We ran r2SCANh on MgH(BH₄) (space group P3m1, trigonal) and found that its volume is 8.9 Å³/atom.
When RbSc2SbS5 (space group C2/m) is calculated with r2SCAN+rVV10, the volume is 25.1 Å³/atom.
We ran GGA-PBE on Ni₃O₂(PO₄) (space group P3̄m1, trigonal) and found that its volume is 9.8 Å³/atom.
We ran r²SCAN on the actinium zirconium selenide Ac₂ZrSe₅ (space group Pnma, orthorhombic) and found that its volume is 26.8 Å³/atom.
We ran r²SCAN on Sc₂B₂O₅F₂ (space group Cmmm, orthorhombic) and found that its volume is 12.6 Å³/atom.
When InB₂N₂P (space group I4̄m2, tetragonal) is calculated with r2SCAN+rVV10, the volume is 10.8 Å³/atom.
We ran r2SCAN+U+rVV10 on the cobalt chromium bromide Co₂CrBr₆ (space group Pnnm, orthorhombic) and found that its volume is 24.8 Å³/atom.
When intermetallic RuWMo₂ (space group Fm3̄m, cubic) is calculated with GGA-PBEsol, the volume is 15.0 Å³/atom.
We ran r2SCAN+rVV10 on intermetallic Na₄CaBi₂ (space group R3m, rhombohedral) and found that its volume is 30.2 Å³/atom.
When Hg₂TeS (space group P4̄m2, tetragonal) is calculated with GGA-PBEsol, the volume is 29.9 Å³/atom.
We ran r²SCAN on the scandium tin nitride Sc₄SnN₃ (space group P3m1, trigonal) and found that its volume is 14.1 Å³/atom.
When the chromium rhenium manganese hydride CrReMn₂H₂ (space group C2/m, monoclinic) is calculated with GGA-PBE, the volume is 8.7 Å³/atom.
We ran r²SCAN on intermetallic Cu₂TiAl (space group I4/mmm, tetragonal) and found that its volume is 13.4 Å³/atom. Experimentally, Cu2TiAl (Fm-3m) has a volume of 13.66 Å³/atom (diffraction).
When the ruthenium vanadium antimonide Ru₂VSb (space group Fm3̄m, cubic) is calculated with r²SCAN, the volume is 15.1 Å³/atom.
When the strontium aluminum tantalum oxide Sr₄AlTaO₈ (space group C2/m, monoclinic) is calculated with r²SCAN, the volume is 13.7 Å³/atom.
We ran PET-OMat-S (machine-learned potential) on the potassium indium sulfide KInS₂ (space group R3̄m, rhombohedral) and found that its volume is 24.7 Å³/atom. Measurements on KInS2 (C2/c) find a volume of 27.91 Å³/atom (diffraction).